Simulation summary

Q: What does r²SCAN give for V2YLaO8 (I-4m2)?
A: The temperature coefficient of the valence band edge at 300 K (fixed lattice) is 0.39 meV/K, the zero-point renormalization of the valence band maximum at fixed lattice parameters is 248 meV and the valence band edge shift at 300 K (fixed lattice) is 316 meV.

Q: What does r²SCAN give for Ta2Ni3Pt2 (C2/m)?
A: The plasma frequency is 3.49 eV, the root mean square (RMS) electron velocity on the Fermi surface is 3.77 ×10⁵ m/s, the figure of merit ρ_0λ is 16.9 ×10⁻¹⁶ Ω m², the minimum unscreened plasma frequency is 2.68 eV, the largest principal plasma frequency is 3.92 eV and the electrical resistivity times electron mean free path (ρ·λ) for transport along the best axis is 12.0 ×10⁻¹⁶ Ω m².

Q: What does PET-OMAD-S+D3(BJ) (machine-learned potential) give for AlCuI4 (I-4)?
A: The G_H is 10.77 GPa, the VRH Young's modulus is 26.98 GPa, the elastic stiffness coefficient c11 is 24.84 GPa, the elastic stiffness coefficient c12 is 10.36 GPa, the elastic stiffness coefficient c13 is 16.58 GPa and the elastic stiffness coefficient c33 is 32.06 GPa.

Q: What does r2SCAN+U give for ZnPtCrO3 (P-1)?
A: The magnetic moment is 0.00 μ_B/atom.

Q: What does r²SCAN give for Ru2SrAs2 (I4/mmm)?
A: The occupation n_4d per Ru atom is 7.5, the occupied Ru 4d band center relative to the Fermi level is -2.49 eV, the occupation n_4s per As atom is 1.6, the occupied As 4s band center relative to the Fermi level is -11.91 eV, the occupation n_4p per As atom is 3.6 and the occupied As 4p band center relative to the Fermi level is -4.26 eV.

Q: What does r²SCAN give for ZnIrSbO6 (P42nm)?
A: The square root of the per-axis mean-square displacement (MSD) of Zn at 298 K is 0.071 Å, the square root of the per-axis mean-square displacement (MSD) of Ir at 298 K is 0.047 Å, the square root of the per-axis mean-square displacement (MSD) of Sb at 298 K is 0.052 Å and the square root of the per-axis mean-square displacement (MSD) of O at 298 K is 0.073 Å.

Q: What does GGA-PBEsol give for HgZr3O (Pm-3m)?
A: The mass density is 9.39 g/cm³, the energy above the convex hull of competing phases is 41 meV per atom and the DOS at the Fermi level is 1.14 per eV per atom.

Task: estimate the GGA-PBEsol result for BiBa4Te2Br (I4/mmm).
Answer: elastic stiffness coefficient c33 62.59 GPa, elastic stiffness coefficient c44 9.62 GPa, polycrystalline Poisson's ratio ν (Hill average) 0.262, polycrystalline P-wave velocity 3.014 km/s, shear sound speed (polycrystalline) 1.711 km/s and θ_D^el 163.6 K

Task: estimate the HSE result for O_N–S_N in c-BN.
Answer: E(+2/0) - E_VBM 4.33 eV and E_CBM - E(+2/0) 1.47 eV

Q: What does r²SCAN give for Ag6ZrSc (Pmm2)?
A: The CIELAB lightness L* is 77, the CIELAB red-green coordinate a* is 2, the CIELAB b* (+ yellow, − blue) is 9 and the CIELAB chroma C* is 9.

Task: estimate the r²SCAN result for a vacancy of O next to a vacancy of O in cubic Y2O3 (Ia-3).
Answer: binding energy (V_O^{+2} + V_O^{+2} ⇌ (V_O-V_O)^{+4}, positive if bound) -0.96 eV, binding energy (V_O^{+1} + V_O^{+2} ⇌ (V_O-V_O)^{+3}, positive if bound) -0.39 eV, binding energy (V_O^{+1} + V_O^{+1} ⇌ (V_O-V_O)^{+2}, positive if bound) -0.15 eV, binding energy (V_O^{0} + V_O^{+1} ⇌ (V_O-V_O)^{+1}, positive if bound) 0.47 eV, binding energy (V_O^{0} + V_O^{0} ⇌ (V_O-V_O)^{0}, positive if bound) 0.08 eV and binding energy (V_O^{-1} + V_O^{0} ⇌ (V_O-V_O)^{-1}, positive if bound) 0.26 eV

Task: estimate the r²SCAN result for AlRuNiSc (Pmmm).
Answer: D(E_F) 0.20 per eV per atom

Task: estimate the r²SCAN result for InPtPdMn (I-4m2).
Answer: magnitude of the Mn spin magnetic moment with spin-orbit coupling 4.18 μ_B

Task: estimate the r²SCAN result for Ag3TaS4 (Pmn21).
Answer: m_e* (DOS) 4.7 mₑ, effective density of states in the conduction band at 300 K 2.6e+20 per cm³, gap to the next-higher conduction band 0.00 eV, m_h 0.97 mₑ, hole DOS effective mass 0.95 mₑ and 300 K effective density of valence-band states N_V 2.3e+19 per cm³

Q: What does r²SCAN give for AgCoLa (C2/m)?
A: The occupation n_4d per Ag atom is 9.7 and the occupied Ag 4d band center relative to the Fermi level is -5.11 eV.

Q: What does r²SCAN give for BaIr4In12 (Im-3m)?
A: The theoretical energy gap is 0.00 eV.

Measurements on KIO3 (P1) find a refractive index of 1.8358 (single crystal, at 589.3 nm, greatest principal value).
Task: estimate the HSE result for KIO3 (R3c).
Answer: ion-clamped dielectric constant 3.14, index of refraction (n) 1.77, birefringence δ 0.135, electronic zero-frequency reflectivity R(0) 0.077 and high-frequency polarizability α_∞ 8.82 Å³ per formula unit

Q: What does r²SCAN give for Cr2CaS4 (Imma)?
A: The Bader volume averaged over Ca sites is 12.5 Å³, the Bader volume averaged over Cr sites is 10.0 Å³ and the Bader volume averaged over S sites is 26.0 Å³.

Task: estimate the r2SCAN+U result for WCr2CuO8 (Cmmm).
Answer: minimum Cr–O interatomic distance 1.84 Å, minimum W–O interatomic distance 1.90 Å and minimum Cu–O interatomic distance 2.02 Å

Task: estimate the r²SCAN result for Sr4N2HI (R-3m).
Answer: volume per atom 23.4 Å^3/atom

Task: estimate the r2SCAN+rVV10 result for Bi2Cu2ScO4S2 (I4/mmm).
Answer: magnetic moment 0.00 μ_B/atom

Task: estimate the r²SCAN result for Ba3SrO4 (Cmmm).
Answer: Fröhlich coupling constant α for holes 5.06, polaron binding energy for holes 270 meV and mean longitudinal optical phonon energy 50 meV

Q: What does HSE06 + spin-orbit coupling give for half-Heusler RhZrSb?
A: The Seebeck coefficient α at 900 K without doping is 212 uV/K.

Task: estimate the r2SCAN+rVV10 result for CuBr2·4H2O (P21/c).
Answer: volume per atom 11.1 Å^3/atom

Task: estimate the r2SCAN+rVV10 result for GaTe (R3m) (for T = 300 K).
Answer: median heat-carrier speed in the most thermally conductive direction 1.6 km/s and median relaxation time τ of the heat carriers in the direction of maximum thermal conductivity 48 ps

Q: What does r²SCAN give for Zn8Zr (I4/mmm) (remark: elastically unstable)?
A: The single-crystal elastic constant C11 is 76.6 GPa, the single-crystal elastic constant C12 is 144 GPa, the single-crystal elastic constant C13 is 74.5 GPa, the single-crystal elastic constant C33 is 153 GPa, the single-crystal elastic constant C44 is 52.3 GPa and the single-crystal elastic constant C66 is 37.7 GPa.

Q: What does r2SCAN+rVV10 with HSE06 band edges give for a Pnnm CaCl2 (010)/Pm-3m Ca3PN (100) heterostructure?
A: The band offset VBM(CaCl2) − VBM(Ca3PN) is -5.02 eV and the band offset CBM(CaCl2) − CBM(Ca3PN) is 0.40 eV.

Q: What does r²SCAN give for RhPdRbF6 (Imma)?
A: The Rb-site V_zz is -0.33 ×10²¹ V/m², the Rb quadrupolar asymmetry parameter η_Q is 0.30, the size of the Rb NMR quadrupolar coupling C_Q is 1.08 MHz, the Rb NQR frequency ν_NQR (highest line) is 0.546 MHz, the Rh-site V_zz is 6.51 ×10²¹ V/m² and the Rh quadrupolar asymmetry parameter η_Q is 0.09.

Task: estimate the r²SCAN result for Pt9Pd2Ir (P4/mmm).
Answer: minimum Ir–Pt interatomic distance 2.75 Å, Pt–Pt nearest-neighbor distance 2.75 Å and minimum Pd–Pt interatomic distance 2.77 Å

Task: estimate the r²SCAN result for Rh3Ni (P4/mmm).
Answer: occupation n_3d per Ni atom 8.7, occupied Ni 3d band center relative to the Fermi level -2.23 eV, occupation n_4d per Rh atom 8.2 and occupied Rh 4d band center relative to the Fermi level -3.09 eV

Q: What does r2SCAN + spin-orbit coupling give for Cd2OTe (I-42d) (remark: The undoped crystal's own electrons and holes change the coefficient by 10 μV/K or more up to 10²⁰ per cm³ at 300 K, up to 10²⁰ at 600 K and up to 10²¹ at 900 K, and the second set's often at heavier doping and lower temperature too. Those values, of which some even have their sign reversed, hang on the gap, and on giving electrons and holes the same relaxation time. r2SCAN usually makes a gap too narrow. HSE06 gives these bands a gap of 0.41 eV)?
A: The Seebeck coefficient α at 300 K without doping is -73 uV/K, the Seebeck coefficient α at 600 K without doping is -68 uV/K and the Seebeck coefficient α at 900 K without doping is -69 uV/K.

Task: estimate the r²SCAN result for RhNi2Mg3 (P-3m1).
Answer: occupation n_3d per Ni atom 9.1, occupied Ni 3d band center relative to the Fermi level -1.44 eV, occupation n_4d per Rh atom 9.0 and occupied Rh 4d band center relative to the Fermi level -2.12 eV